Simulation summary

r²SCAN gives parkerite-type Ni3Bi2S2 a calculated E_gap of 0.0 eV. As measured, it has a band gap of 0 eV (a metal, no gap). r²SCAN predicts that ZnGa4 (space group P-421c) has a Fermi-level DOS projected onto Zn 3d orbitals (per eV per Zn atom) of 0.016, a Fermi-level DOS projected onto Ga 4s orbitals (per eV per Ga atom) of 0.090 and a Fermi-level DOS projected onto Ga 4p orbitals (per eV per Ga atom) of 0.31. r2SCAN with HSE06 band edges gives largely disordered CaZr in contact with a-HfO2 (remark: a learned potential made the glass; doubtful) a p-type Schottky barrier height of 4.569 eV. r2SCAN+rVV10 predicts that Cs2NaTl3Br6 (space group C2/m) has a Na quadrupolar coupling magnitude of 1.05 MHz and a maximum sodium nuclear quadrupole resonance (NQR) frequency of 0.553 MHz. r2SCAN+rVV10 gives YZnInSe3 (space group Cmcm) a splitting of the top two valence bands of 0.66 eV. r²SCAN predicts that Ca4DyO(BO3)3 (space group Cm) has an elastic stiffness constant C46 of 5.1 GPa. r²SCAN predicts that BaCoOS (space group Cmcm) has a root mean square displacement (RMSD) of Ba along the crystallographic a axis at 298 K of 0.089 angstrom, an rms displacement of Ba along the b axis at 298 K of 0.095 angstrom, a root mean square atomic displacement (Ba, ∥ c, 298 K) of 0.092 angstrom, a root mean square displacement (RMSD) of Co along the crystallographic a axis at 298 K of 0.087 angstrom, an rms displacement of Co along the b axis at 298 K of 0.083 angstrom and a root mean square atomic displacement (Co, ∥ c, 298 K) of 0.084 angstrom. r²SCAN gives LaAu3Sn (space group Cmcm) a real part of the relative permittivity at 633 nm of -8.4 and an optical dielectric constant (imaginary part, 633 nm) of 18.